DFT (PBEsol) predicts that GaAl2P2As (I-4m2) (+4.5% uniaxial strain along [110]) has a strain energy of 11.41 meV per atom and a uniaxial stress (tension positive) of 4.061 GPa. HSE06 hybrid DFT gives trigonal SnInScF6 (P3) a computed bandgap of 4.3 eV. r2SCAN meta-GGA gives orthorhombic CdAuCsSe2 (Cmme) ((001)-plane biaxial strain: -1.5%) a distance from cadmium to the furthest atom in its first coordination sphere of 2.698 angstrom and an out-of-plane strain normal to (001) of 1.603 %. r2SCAN meta-GGA predicts that Pd6Ag5Au (C2/m) has a ρ × λ (worst axis) of 14.5 ×10⁻¹⁶ Ω m². r2SCAN meta-GGA gives monoclinic Sn2RhCa8 (C2/m) a ratio of absorption cross-section to particle volume for a small sphere suspended in water at wavelengths of 400 to 700 nm of 21 μm²/μm³ and a ratio of absorption cross-section to particle volume for a small sphere suspended in water at wavelengths of 700 to 1350 nm of 6.1 μm²/μm³. TM gives tetragonal AgGeSeF (P4/nmm) (remark: doubtful: the cell isn't fully relaxed) a computed bandgap of 0.9 eV. DFT (PBEsol) predicts that YNi2GeP (I4mm) (on the lattice of YRu2GeP) has an electron-phonon resistivity at 300 K of 22 uOhm cm. r2SCAN meta-GGA gives CaLaPdCu (Amm2) an electronic DOS in a window of about ±0.2 eV centered on the Fermi energy of 0.671 states/eV per atom and an average band velocity magnitude at EF of 3.997 10⁵ m/s. r2SCAN with spin–orbit coupling predicts that electrons in rhombohedral CsGeBr3 (R3m) has a maximum power factor per unit relaxation time (PF/τ) for Seebeck magnitudes ≥ 100 μV/K at 300 K of 5.3 ×10¹⁰ W/(m K² s) and a maximum power factor per unit relaxation time (PF/τ) for Seebeck magnitudes ≥ 100 μV/K at 600 K of 40 ×10¹⁰ W/(m K² s). r2SCAN meta-GGA predicts that BSi2As (I-42d) (at 3 GPa) has a lowest zone-center optical phonon frequency (negative if imaginary) of 157.1 cm^-1. r2SCAN+U gives rhombohedral NaNiC2O6 (R-3) a Ni magnetic moment of 1.54 Bohr magnetons and an O magnetic moment of -0.06 Bohr magnetons. DFT (PBEsol) gives hexagonal V5Ge3 (P63/mcm) an electronic DOS in a window of about ±0.4 eV centered on the Fermi energy of 0.980 states/eV per atom, a degree of spin polarisation around EF of 0.78 % and a maximum local spin moment of 0.281 Bohr magnetons. vdW-DF3-opt1 gives orthorhombic H5NF2 (Imm2) a mean atomic volume of 8 Å³/atom. Measurements on H5NF2 (Pmna) find a volume of 7.87 Å³/atom (diffraction). r2SCAN meta-GGA gives tetragonal ordered Ga0.2Al0.8N (I-4) a mean atomic volume of 11 Å³/atom. HSE06 with spin–orbit coupling predicts that the In0.8125Al0.125Ga0.0625P/In0.1875Al0.8125As interface grown on InP(110) has a ΔEc (In0.1875Al0.8125As relative to In0.8125Al0.125Ga0.0625P) of 0.431 eV, a ΔEv (In0.8125Al0.125Ga0.0625P relative to In0.1875Al0.8125As) of -0.146 eV, a computed bandgap of In0.8125Al0.125Ga0.0625P of 1.500 eV and a computed bandgap of In0.1875Al0.8125As of 1.784 eV. r2SCAN meta-GGA gives monoclinic NaPr2S2O8F3 (C2/c) an energy separation between the two highest valence bands of 0.00 eV. r2SCAN meta-GGA predicts that the (01-12) surface of LiFe6Ge4 (R-3m) has a work function Φ of 4.2 eV. DFT (PBEsol) gives monoclinic ordered CdSnAsP0.5Sb0.5 (C2) a bulk modulus of 53 GPa. r2SCAN meta-GGA predicts that trigonal Cu2EuLiAs2 (P-3m1) has a largest local moment of 6.68 Bohr magnetons, a magnetisation μ0M of 0.00 T, a magnitude of the spin polarisation of the Fermi-level density of states of 0.00 % and an energy of the lowest non-ferromagnetic order relative to the ferromagnetic state of -7 meV per magnetic atom. r2SCAN meta-GGA predicts that Hf3Si2 (P4/mbm) has an E_form of -0.8 eV/atom. r2SCAN meta-GGA gives monoclinic ordered CdGeAs0.5P1.5 (C2) a mean atomic volume of 23 Å³/atom. r2SCAN+rVV10 gives the hexagonal TaSi2 (0001)/TiSi2 (001) [Fddd] interface an interface separation energy of 5.01 J/m2, a closest atomic contact across the interface of 2.51 angstrom and a ΔΦ (TaSi2 relative to TiSi2) of 0.602 eV. r2SCAN+U gives orthorhombic MnLi2SiO4 (Pmn21) a net magnetization of 0.0 μ_B/atom. r2SCAN meta-GGA gives Hf2ReIr (P4/mmm) a bulk modulus of 225 GPa. HSE06 hybrid DFT gives monoclinic MgSbSe2Br (010) (C2/m) (7.9 Å thick layer) a computed Eg (direct) of 2.491 eV. r2SCAN+rVV10 gives monoclinic Sr3Tl2I8 (C2/m) a Tl-site Vzz of -5.32 ×10²¹ V/m² and an electric field gradient asymmetry η at the thallium nucleus of 0.53. r2SCAN+rVV10 predicts that amorphous (Ta2O5)0.434(HfO2)0.357(Al2O3)0.116(TiO2)0.093 (remark: a learned potential made the glass) has a dens. of 7.325 g cm⁻³, a Young's modulus of 109.465 GPa, an average cation coordination of 5.645, a mean bond length of 1.981 angstrom and a formation energy per atom of -3.208 eV/atom. HSE06 hybrid DFT predicts that hexagonal Al3CuLa3Si2 (P-62m) has a mean atomic volume of 22 Å³/atom. r2SCAN+rVV10 gives orthorhombic Sn2Ba5Sb6 (Pbam) an average atomic basin volume of barium from Bader analysis of 29.9 Å^3, an average atomic basin volume of tin from Bader analysis of 30.4 Å^3 and an average atomic basin volume of antimony from Bader analysis of 48.3 Å^3. r2SCAN meta-GGA gives a random alloy of Nb3Te0.75Sn0.25 (Pm-3n) a mean atomic volume of 18 Å³/atom. HSE06 with r2SCAN's spin-orbit shift predicts that MgBr2/BiOI bilayer has a computed bandgap of BiOI of 2.01 eV and a computed bandgap of MgBr2 of 5.90 eV. r2SCAN with spin–orbit coupling predicts that holes in monoclinic Mg7Sr6H26 (C2/m) has a thermoelectric power (TEP) at 900 K with doping of 1e+18 per cubic centimetre of 711 μV/K, a thermoelectric power (TEP) at 900 K with doping of 1e+19 per cubic centimetre of 513 μV/K, a thermoelectric power (TEP) at 900 K with doping of 1e+20 per cubic centimetre of 314 μV/K and a thermoelectric power (TEP) at 900 K with doping of 1e+21 per cubic centimetre of 111 μV/K.